Calculated properties

Formula & Space group & Method & Result & experiment \\
\hline
monoclinic Ba$_4$Pb$_3$BiO$_{12}$ & P2/m & r2SCAN meta-GGA & E$_f$ -1.95 eV atom⁻¹ & - \\
Co3O4 & Fd-3m & r²SCAN+U & E$_f$ -1.31 eV atom⁻¹ & formation enthalpy -892 kJ/mol (298 K, thermochemical tables) \\
tetragonal Th$_2$N$_2$IBr & P4mm & r²SCAN+rVV10 & density ρ 8.09 g/cm3; energy relative to competing phases 7 meV per atom; cohesive energy per atom 6.36 eV atom⁻¹ & - \\
monoclinic CuCl$_2$ (copper(II) chloride) & C2/m & DFT (PBE) & mean atomic volume 28.0 Å3/atom & - \\